Simulation summary

r2SCAN gives OsMnHf2 (Fm-3m, no. 225) a heat of formation of -0.38 eV/atom.

HSE06 predicts that BePb2F6 (P-3m1, no. 164) has a heat of formation of -2.57 eV/atom.

r2SCAN+rVV10 gives La2O2Se (P-3m1) a heat of formation of -3.43 eV/atom.

AM05 predicts that HfGeO4 (P-4m2, no. 115) has a heat of formation of -2.37 eV/atom.

PBE predicts that BaAlSi (P-6m2) has a heat of formation of -0.40 eV/atom.

PBE predicts that Sc5Si3 (P63/mcm, no. 193) has a heat of formation of -0.77 eV/atom. Measurements on it find a formation enthalpy of -719.1 kJ/mol (solute-solvent drop calorimetry at 1473 K).

r2SCAN predicts that Sn5Te4 (P-3m1, no. 164) has a heat of formation of -0.13 eV/atom.

r2SCAN predicts that Ti4H5 (R-3m, no. 166) has a heat of formation of -0.43 eV/atom.